First-principles data

Eu$_{3}$Ni$_{4}$Ga$_{4}$ (No. 217)
functional: DFT-r2SCAN
volume: 18.5 Å3/atom
lab value: volume 19.21 Å³/atom (diffraction)

Cs$_{2}$LiRuI$_{6}$ (No. 164)
functional: r2SCAN+rVV10
volume: 37.7 Å3/atom

Ca$_{7}$Ge$_{3}$N$_{2}$ (No. 65)
functional: DFT-r2SCAN
volume: 22.2 Å3/atom

rhombohedral InGaAl3Sb5 (R3m), -1.5% (0001) biaxial strain
functional: PET-OMat-S (machine-learned potential)
volume: 30.7 Å3/atom

BiMnO$_{3}$ (No. 146)
functional: r2SCAN+U
volume: 12.4 Å3/atom

Ta$_{2}$Ni$_{3}$PdAu$_{2}$ (No. 24)
functional: EAM (force field)
volume: 14.6 Å3/atom

mu-Fe$_{7}$Mo$_{6}$
functional: PET-OMat-S (machine-learned potential)
volume: 12.8 Å3/atom

Zr$_{3}$Ni$_{4}$As$_{4}$ (No. 6)
functional: DFT-r2SCAN
volume: 16.1 Å3/atom

As$_{4}$Te$_{3}$ (No. 166)
functional: PET-OMAD-S (machine-learned potential)
volume: 24.9 Å3/atom

CH$_{3}$N$_{3}$O$_{2}$S (No. 2)
functional: HSE06+D3(BJ)
volume: 11.4 Å3/atom
lab value: volume 11.45 Å³/atom (120 K, diffraction)

Ni$_{2}$HfGe$_{2}$ (No. 139)
functional: DFT-HSE06
volume: 14.5 Å3/atom

C6N4 (P21/c), at 6 GPa
functional: rev-vdW-DF2
volume: 11.7 Å3/atom